Simulation summary

We ran r2SCAN+rVV10 on Na2Ag2CaCl6 [C2/m, no. 12] and found that its field gradient Vzz (Ca) is -0.85 ×10²¹ V/m², its field gradient's asymmetry (Ca) is 0.79, its quadrupole coupling size (Ca) is 0.842 MHz and its highest NQR line (Ca) is 0.168 MHz.
When BiCu(PO4)2 [P21/m, no. 11] is calculated with r2SCAN, the net moment is 0.0 μB/atom.
We ran SCAN on beta-UCdO4 (+1.6% [001] uniaxial strain) and found that its volume is 14 Å³/atom. When unstrained UCdO4 (Cmmm) is measured, the volume is 14.09 Å³/atom (diffraction).
When PdAg6Au5 [Immm, no. 71] is calculated with r2SCAN, the unscreened plasma energy of free electrons is 7.19 eV, the least unscreened plasma energy over polarisations is 7.06 eV, the plasmonic quality −ε1/ε2 at 633 nm is 1.9, the sunlight absorbed by an opaque piece is 22 %, the daylight through a 10 nm film is 46 % and the width of hyperbolic range is 0.00 eV.
When the TiN(100)/SnNb2O6(001) interface is calculated with r2SCAN+rVV10 (remark: this method failed a lab check: work of separation), the work of separation is 1.07 J/m².
We ran r2SCAN+rVV10 on Sr2Sb(001) surface [I4/mmm, no. 139] (outermost layer Sr, subsurface Sb) and found that its outer atoms move out from slab middle (Sr) is -0.09 Å.
We ran r2SCAN+rVV10 on the Pb(111)/SrS(100) interface (remark: this method failed a lab check: work of separation) and found that its work of separation is 0.487 J/m².
When Sc2Ir5ZnSi2 [P4/mbm] is calculated with r2SCAN, the field gradient Vzz (Sc) is 2.00 ×10²¹ V/m², the field gradient's asymmetry (Sc) is 0.70, the quadrupole coupling size (Sc) is 10.6 MHz, the highest NQR line (Sc) is 2.16 MHz, the field gradient Vzz (Zn) is 0.80 ×10²¹ V/m² and the field gradient's asymmetry (Zn) is 0.00.
We ran r2SCAN+U+rVV10 on K2VO(SeO4)2 [Cc] (remark: the magnetic order is undecided) and found that its largest atomic moment is 0.69 μB, its magnetisation is 0.00 T and its lead of parallel spins over the best other order is 0.0 meV per magnetic atom.
When Ti4TaRh5 [P4/mmm, no. 123] is calculated with r2SCAN, the permittivity at 633 nm (ε1) is 0.56 and the permittivity at 633 nm (ε2) is 23.
When Ti5ZnAl4 [P4/mmm, no. 123] is calculated with PBEsol, the lowest optical phonon at the zone centre (negative if imaginary) is 81.01 cm⁻¹, the resistivity from phonons at 300 K (in the basal plane) is 21.53 μΩ cm, the resistivity from phonons at 300 K (along c) is 52.89 μΩ cm, the electron-phonon coupling constant λ is 0.447 and the electrons' mean free path at 300 K is 4.222 nm.
We ran r2SCAN+rVV10 shifted to the HSE06 gap on K2TlGaI4 [P2/m, no. 10] and found that its refractive index at 589 nm (perpendicular to the bc plane) is 2.14, its refractive index at 589 nm (along b) is 2.16 and its refractive index at 589 nm (along c) is 2.16.